Calculated properties

When Al5Sb3Te3 in Pmm2 is calculated with r2SCANh (remark: without LO-TO splitting), the top zone-centre optical mode is 365 1/cm.
We ran r2SCAN meta-GGA on Ca3Ge2P4 in P2_1/c (remark: without LO-TO splitting) and found that its top zone-centre optical mode is 371 1/cm.
We ran r2SCAN+D4 on NaCdAsO4 in I-4 (on the lattice of NaZnAsO4) (remark: without LO-TO splitting) and found that its top zone-centre optical mode is 820 1/cm.
When K2BiInBr6 in R3 is calculated with r2SCAN+rVV10 (remark: without LO-TO splitting), the top zone-centre optical mode is 152 1/cm.
We ran r2SCAN meta-GGA on Cd5SSe2Te2 in R3m (remark: without LO-TO splitting) and found that its top zone-centre optical mode is 212 1/cm.
We ran PET-OMAD-S (machine-learned potential) on hexagonal Be3N2 (remark: without LO-TO splitting) and found that its top zone-centre optical mode is 1087 1/cm.
We ran HSE06 hybrid DFT on TiRu2RhAl2 in Cmmm (remark: without LO-TO splitting) and found that its top zone-centre optical mode is 352 1/cm.
We ran r2SCAN+rVV10 on TlYSe2 in R-3m (remark: without LO-TO splitting) and found that its top zone-centre optical mode is 201 1/cm.
We ran DFT (PBEsol) on chalcopyrite CdGeP2 in I-42d ((001)-plane biaxial strain: +0.5%) (remark: without LO-TO splitting) and found that its top zone-centre optical mode is 376 1/cm.
We ran r2SCAN meta-GGA on AgSbSO2F6 in P2_1/c (remark: without LO-TO splitting) and found that its top zone-centre optical mode is 1326 1/cm.
When Ba5Ru2O9Br2 in P6_3/mmc is calculated with r2SCAN meta-GGA (remark: without LO-TO splitting), the top zone-centre optical mode is 762 1/cm.
When CdHf3N4 in Pm-3m is calculated with DFT (PBEsol) (remark: without LO-TO splitting), the top zone-centre optical mode is 543 1/cm.
When BaZrO3 in I4/mcm is calculated with r2SCAN meta-GGA (remark: without LO-TO splitting), the top zone-centre optical mode is 799 1/cm. Measurements on BaZrO3 (cubic perovskite, Pm-3m) find a highest zone-centre phonon of 516 cm⁻¹ (single crystal, infrared reflectivity with Kramers-Kronig analysis).
When CaSn2S5 in Pmmn is calculated with r2SCAN+rVV10 (remark: without LO-TO splitting), the top zone-centre optical mode is 407 1/cm.
When TiSe in P6_3/mmc (+1% [0001] uniaxial strain, lateral dimensions fixed) is calculated with HSE06 hybrid DFT (remark: without LO-TO splitting), the top zone-centre optical mode is 270 1/cm.
We ran HSE06 hybrid DFT on Zr2AlN in R-3m (remark: without LO-TO splitting) and found that its top zone-centre optical mode is 532 1/cm.